First-principles data

## Ru$_6$MoW (No. 187)
r²SCAN results
principal component of the electric field gradient at the tungsten site: -7.50 ×10²¹ V/m²
asymmetry parameter η of the W EFG tensor: 0.00
principal component of the electric field gradient at the molybdenum site: -3.29 ×10²¹ V/m²
asymmetry parameter η of the Mo EFG tensor: 0.00
unsigned quadrupole coupling constant (QCC) of Mo: 1.75 MHz
maximum molybdenum nuclear quadrupole resonance (NQR) frequency: 0.525 MHz

## Y2TiIr3 (P63/mmc)
r²SCAN results
principal component of the electric field gradient at the yttrium site: 4.70 ×10²¹ V/m²
asymmetry parameter η of the Y EFG tensor: 0.00
principal component of the electric field gradient at the titanium site: -5.75 ×10²¹ V/m²
asymmetry parameter η of the Ti EFG tensor: 0.00
unsigned quadrupole coupling constant (QCC) of Ti: 34.3 MHz
maximum titanium nuclear quadrupole resonance (NQR) frequency: 7.36 MHz

## Ta4Nb2W3 (P-3m1)
r²SCAN results
principal component of the electric field gradient at the niobium site: -1.34 ×10²¹ V/m²
asymmetry parameter η of the Nb EFG tensor: 0.00
unsigned quadrupole coupling constant (QCC) of Nb: 10.4 MHz
maximum niobium nuclear quadrupole resonance (NQR) frequency: 1.73 MHz

## TlCaO2Br (P21/m)
r²SCAN results
principal component of the electric field gradient at the thallium site: -49.2 ×10²¹ V/m²
asymmetry parameter η of the Tl EFG tensor: 0.49
principal component of the electric field gradient at the calcium site: 3.43 ×10²¹ V/m²
asymmetry parameter η of the Ca EFG tensor: 0.30
unsigned quadrupole coupling constant (QCC) of Ca: 3.38 MHz
maximum calcium nuclear quadrupole resonance (NQR) frequency: 0.719 MHz

## GaFe$_4$V$_3$ (No. 166)
r²SCAN results
principal component of the electric field gradient at the gallium site: 1.04 ×10²¹ V/m²
asymmetry parameter η of the Ga EFG tensor: 0.00
unsigned quadrupole coupling constant (QCC) of Ga: 4.28 MHz
maximum gallium nuclear quadrupole resonance (NQR) frequency: 2.14 MHz

## ZnPt$_{14}$Pd (No. 38)
r²SCAN results
principal component of the electric field gradient at the zinc site: 1.01 ×10²¹ V/m²
asymmetry parameter η of the Zn EFG tensor: 0.39

## CuLa$_2$Ca (No. 123)
r²SCAN results
principal component of the electric field gradient at the calcium site: -0.48 ×10²¹ V/m²
asymmetry parameter η of the Ca EFG tensor: 0.00
unsigned quadrupole coupling constant (QCC) of Ca: 0.478 MHz
maximum calcium nuclear quadrupole resonance (NQR) frequency: 0.102 MHz
principal component of the electric field gradient at the lanthanum site: 6.31 ×10²¹ V/m²
asymmetry parameter η of the La EFG tensor: 0.00

## InY$_2$Rb$_3$S$_6$ (No. 12)
r2SCAN+rVV10 results
principal component of the electric field gradient at the yttrium site: 2.53 ×10²¹ V/m²
asymmetry parameter η of the Y EFG tensor: 0.01
principal component of the electric field gradient at the indium site: 0.65 ×10²¹ V/m²
asymmetry parameter η of the In EFG tensor: 0.33
unsigned quadrupole coupling constant (QCC) of In: 12.2 MHz
maximum indium nuclear quadrupole resonance (NQR) frequency: 2.02 MHz

## C40 VGe$_2$
r²SCAN results
principal component of the electric field gradient at the vanadium site: -1.10 ×10²¹ V/m²
asymmetry parameter η of the V EFG tensor: 0.70
unsigned quadrupole coupling constant (QCC) of V: 1.38 MHz
maximum vanadium nuclear quadrupole resonance (NQR) frequency: 0.280 MHz
principal component of the electric field gradient at the germanium site: -6.92 ×10²¹ V/m²
asymmetry parameter η of the Ge EFG tensor: 0.60

## CuBiF$_6$ (No. 225)
r2SCAN+U results
principal component of the electric field gradient at the copper site: -3.32 ×10²¹ V/m²
asymmetry parameter η of the Cu EFG tensor: 0.00
unsigned quadrupole coupling constant (QCC) of Cu: 17.6 MHz
maximum copper nuclear quadrupole resonance (NQR) frequency: 8.82 MHz
principal component of the electric field gradient at the fluorine site: 17.3 ×10²¹ V/m²
asymmetry parameter η of the F EFG tensor: 0.00

## Al$_3$Au$_4$ScLa$_2$ (No. 115)
r²SCAN results
principal component of the electric field gradient at the lanthanum site: 8.22 ×10²¹ V/m²
unsigned quadrupole coupling constant (QCC) of La: 40.9 MHz
maximum lanthanum nuclear quadrupole resonance (NQR) frequency: 8.77 MHz
principal component of the electric field gradient at the scandium site: 4.11 ×10²¹ V/m²
asymmetry parameter η of the Sc EFG tensor: 0.00

## ferroelectric LiNbO3 (R3c)
r²SCAN results
principal component of the electric field gradient at the lithium site: 0.057 ×10²¹ V/m²
asymmetry parameter η of the Li EFG tensor: 0.00
unsigned quadrupole coupling constant (QCC) of Li: 0.055 MHz
maximum lithium nuclear quadrupole resonance (NQR) frequency: 0.028 MHz
principal component of the electric field gradient at the niobium site: 3.26 ×10²¹ V/m²
asymmetry parameter η of the Nb EFG tensor: 0.00
expt.: quadrupole coupling 0.0552 MHz (for Li, for ⁷Li)

## Sc$_4$Ge$_2$N (No. 139)
r²SCAN results
principal component of the electric field gradient at the germanium site: -4.08 ×10²¹ V/m²
asymmetry parameter η of the Ge EFG tensor: 0.00
unsigned quadrupole coupling constant (QCC) of Ge: 19.4 MHz
maximum germanium nuclear quadrupole resonance (NQR) frequency: 3.23 MHz
principal component of the electric field gradient at the nitrogen site: 2.98 ×10²¹ V/m²
asymmetry parameter η of the N EFG tensor: 0.00

## CuNi$_2$La (No. 166)
r²SCAN results
principal component of the electric field gradient at the lanthanum site: -6.80 ×10²¹ V/m²
asymmetry parameter η of the La EFG tensor: 0.00
unsigned quadrupole coupling constant (QCC) of La: 33.9 MHz
maximum lanthanum nuclear quadrupole resonance (NQR) frequency: 7.26 MHz
principal component of the electric field gradient at the nickel site: 6.92 ×10²¹ V/m²
asymmetry parameter η of the Ni EFG tensor: 0.00

## LaNi2GeN (Cmcm)
r²SCAN results
principal component of the electric field gradient at the lanthanum site: 13.8 ×10²¹ V/m²
asymmetry parameter η of the La EFG tensor: 0.50
unsigned quadrupole coupling constant (QCC) of La: 68.9 MHz
maximum lanthanum nuclear quadrupole resonance (NQR) frequency: 14.4 MHz
principal component of the electric field gradient at the nickel site: -2.11 ×10²¹ V/m²
asymmetry parameter η of the Ni EFG tensor: 0.12

## IrAuZn2 (Cmmm)
r²SCAN results
principal component of the electric field gradient at the zinc site: 4.85 ×10²¹ V/m²
asymmetry parameter η of the Zn EFG tensor: 0.98
unsigned quadrupole coupling constant (QCC) of Zn: 14.3 MHz
maximum zinc nuclear quadrupole resonance (NQR) frequency: 3.80 MHz